DFT results

- Pd2PtTe4 (C2/m): HSE06 hybrid DFT calculated Eg^SOC 0.00 eV
- tetragonal LaPt2GaGe (P4/nmm): r2SCAN meta-GGA calculated Eg^SOC 0.00 eV
- orthorhombic CmSi3N5 (P212121): r2SCAN meta-GGA calculated Eg^SOC 3.22 eV
- Sr0.75Ca0.25WO4 (I41/a), statistically disordered mixed crystal: HSE06 hybrid DFT calculated Eg^SOC 5.92 eV, calculated band-gap bowing 0.04 eV
- ZnSn0.375Ge0.625P2 (I-42d), statistically disordered mixed crystal: HSE06 hybrid DFT calculated Eg^SOC 1.88 eV, calculated direct gap Eg^dir 1.99 eV, calculated band-gap bowing 0.15 eV
- hexagonal ZrI3 (zirconium(III) iodide) (P63/mcm): HSE06 hybrid DFT calculated Eg^SOC 0.00 eV
- tetragonal WPd6Cu (P4/mmm): r2SCAN meta-GGA calculated Eg^SOC 0.00 eV
- tetragonal BaSr3Ti4O12 (I4mm): r²SCANh calculated Eg^SOC 3.11 eV, theoretical density 5.38 g cm⁻³, signed distance to the hull of all other phases (positive above) 5 meV atom⁻¹; vs measured: Ba0.25Sr0.75TiO3 (alloy, Pm-3m): band gap = 3.4 eV (film, UV-vis spectrophotometry)
- tetragonal SrIrPtAl2 (P4/nmm): r2SCAN meta-GGA calculated Eg^SOC 0.00 eV
- monoclinic Ca4SnBi2 (C2/m): HSE06 hybrid DFT calculated Eg^SOC 0.07 eV
- CsSnI4 (Cmcm): r²SCAN+rVV10 calculated Eg^SOC 0.00 eV
- K2BiO3 (C2/m): r2SCAN meta-GGA calculated Eg^SOC 0.00 eV
- purple plague (AuAl2) (Fm-3m): r2SCAN meta-GGA calculated Eg^SOC 0.00 eV; vs measured: band gap = 0 eV (a metal, no gap)
- rhombohedral BaNiIr2 (R-3m): r2SCAN meta-GGA calculated Eg^SOC 0.00 eV
- orthorhombic TiPTe (Immm): HSE06 hybrid DFT calculated Eg^SOC 0.00 eV
- hexagonal SrAuBi (P63mc): r²SCAN+rVV10 calculated Eg^SOC 0.00 eV